Simulation summary

[r2SCAN+rVV10 with HSE06 band edges] Fm-3m CaS(100) contacted by I4/mmm In(101) (remark: this method failed a lab check: a barrier's change between two metals on one substrate): n-type SBH = 1.09 eV, p-type SBH = 2.30 eV
[PET-OMat-S+D3(BJ) (machine-learned potential)] Rb2LaSbTe3S [Pm] (remark: without LO-TO splitting): top zone-centre optical mode = 218 cm^-1
[r2SCAN] Co22B6Sb [Fm-3m]: B local moment = -0.10 Bohr magnetons
[r2SCAN+U] Cu7Mn11O24 [P1]: computed bandgap energy = 0.00 eV
[r2SCAN0] LiDyO2 [Pnma]: mass per unit volume = 6.86 g/cm³, formation energy with respect to competing phases = -6 meV atom⁻¹
[r2SCAN] ZrV2Se4 [Cm]: one-dimensional r.m.s. amplitude of vibration of zirconium atoms at 298 K = 0.081 Å, one-dimensional r.m.s. amplitude of vibration of vanadium atoms at 298 K = 0.086 Å, one-dimensional r.m.s. amplitude of vibration of selenium atoms at 298 K = 0.082 Å
[r2SCAN] monoclinic BaBiO3 [C2/m], +1.5% uniaxial strain along [001]: V/N = 16.7 Å3/atom; vs lab value: unstrained BaBiO3 (C2/m): volume 16.35 Å³/atom (diffraction)
[r2SCAN] zinc-blende GaAs [F-43m], boron–copper defect pair (B(Ga)–Cu(Ga)): (0/-) acceptor level above the valence band = 0.12 eV, (-/2-) double acceptor level above the valence band = 0.48 eV
[r2SCAN+rVV10] ordered SnTe0.25S0.75 [Pmn2_1]: effective mass of electrons = 0.40 m₀
[r2SCAN] Na2Tl2B10O17 [C2/c]: E_hull = 0.0 meV atom⁻¹, cohesion energy = 6.18 eV atom⁻¹, mass per unit volume = 3.73 g/cm³, formation energy per atom including spin-orbit coupling = -2.413 eV atom⁻¹
[r2SCAN+rVV10] film of P4_2/mnm FeF2(110) on Cmcm InI(010): ideal work of separation (W_sep) = 0.44 J m⁻², shortest distance across the interface = 2.41 Å, interface dipole barrier = 0.45 eV
[r2SCAN+rVV10] CdInSnBr5 [C2/c]: centre of gravity of the occupied Sn 5s states with respect to the top of the valence band = -4.96 eV, 5p-projected electron count per Sn site in the occupied bands = 1.4, 4p-projected electron count per Br site in the occupied bands = 5.5, centre of gravity of the occupied Br 4p states with respect to the top of the valence band = -2.39 eV
[r2SCAN] Al2Hf5N3 [R-3m]: shear modulus G = 131 GPa, E = 317 GPa
[r2SCAN] Sc6Cu5Al [Cmmm]: 3d-projected electron count per Sc site in the occupied bands = 1.9, Sc 3d-band center vs. EF (occupied states) = -1.88 eV, 3d-projected electron count per Cu site in the occupied bands = 9.7, Cu 3d-band center vs. EF (occupied states) = -3.34 eV, 3p-projected electron count per Al site in the occupied bands = 2.9, Al 3p-band center vs. EF (occupied states) = -2.26 eV
[r2SCAN + spin-orbit coupling] beta-V2O5: σ/τ at zero doping and T = 900 K = 0.00023 ×10¹⁸ per Ω m s
[r2SCAN] PbHfO3 [Pbam]: average Bader volume of Pb = 20.5 Å^3, average Bader volume of Hf = 9.9 Å^3, average Bader volume of O = 13.4 Å^3
[r2SCAN] Hf4Pd3Pt [Pm]: unscreened plasma frequency = 2.93 eV, RMS Fermi velocity = 3.07 ×10⁵ m/s, ρ0λ product = 19.0 ×10⁻¹⁶ Ω m², smallest intraband plasma frequency = 2.85 eV, maximum plasma energy ħω_p = 2.96 eV, ρ × λ (best axis) = 18.8 ×10⁻¹⁶ Ω m²
[r2SCAN + spin-orbit coupling] CaCO3 [P321], CB electrons: Seebeck coefficient (1e+18 cm⁻³ doping, 600 K) = -709 μV K⁻¹, Seebeck coefficient (1e+19 cm⁻³ doping, 600 K) = -511 μV K⁻¹, Seebeck coefficient (1e+20 cm⁻³ doping, 600 K) = -318 μV K⁻¹, Seebeck coefficient (1e+21 cm⁻³ doping, 600 K) = -154 μV K⁻¹
[r2SCAN] LaIr2GaSi [P4/nmm]: real part of the relative permittivity at 633 nm = 2.9, dielectric loss factor ε″ at 633 nm wavelength = 15
[r2SCAN] Hf4CN2 [C2/m]: principal EFG component Vzz at the C site = 1.05 ×10²¹ V/m², quadrupole asymmetry parameter for carbon = 0.78, principal EFG component Vzz at the N site = -0.68 ×10²¹ V/m², quadrupole asymmetry parameter for nitrogen = 0.43, N quadrupolar coupling constant CQ (absolute value) = 0.335 MHz, highest ν_NQR(N) = 0.287 MHz
[HSE06] ordered In0.6Ga0.4N [I-4m2], substitutional oxygen on the nitrogen site (O(N)) (next to 4 Ga), substituted fraction x = 1/25: computed widest band gap in the vicinity of the Fermi level = 0.904 eV, computed ε(lowest unoccupied) − ε(highest occupied) = 0.000 eV
[r2SCAN+rVV10] Ca3Y2ScTe6 [C2/m]: average QTAIM charge of Ca = 1.41 e, average QTAIM charge of Y = 1.70 e, average QTAIM charge of Sc = 1.55 e, average QTAIM charge of Te = -1.53 e
[r2SCAN] Ru3Si [P6_3/mmc]: V/N = 13.3 Å3/atom
[r2SCAN + spin-orbit coupling] CuTaS3 [Pnma] (remark: The undoped crystal's own electrons and holes change the coefficient by 10 μV/K or more up to 10¹⁹ per cm³ at 600 K and up to 10²⁰ at 900 K, and the second set's often at heavier doping and lower temperature too. Those values, of which some even have their sign reversed, hang on the gap, and on giving electrons and holes the same relaxation time. r2SCAN usually makes a gap too narrow): thermoelectric power of the undoped crystal parallel to the c axis at 600 K = 106 μV K⁻¹, thermoelectric power of the undoped crystal parallel to the c axis at 900 K = 146 μV K⁻¹